DFT results

## I₆NaTl₅ (C2/m)
r2SCAN+rVV10 results
electron density-of-states effective mass: 0.64 mₑ
300 K effective density of conduction-band states NC: 1.3e+19 cm^-3
energy separation between the two lowest conduction bands: 0.68 eV
hole mass: 0.76 mₑ
hole density-of-states effective mass: 0.95 mₑ
effective valence band density of states (300 K): 2.3e+19 cm^-3

## BaClF (P4/nmm)
GGA-PBEsol results
cell volume per atom: 22.5 Å³/atom
experimental value: volume 23.56 Å³/atom (diffraction)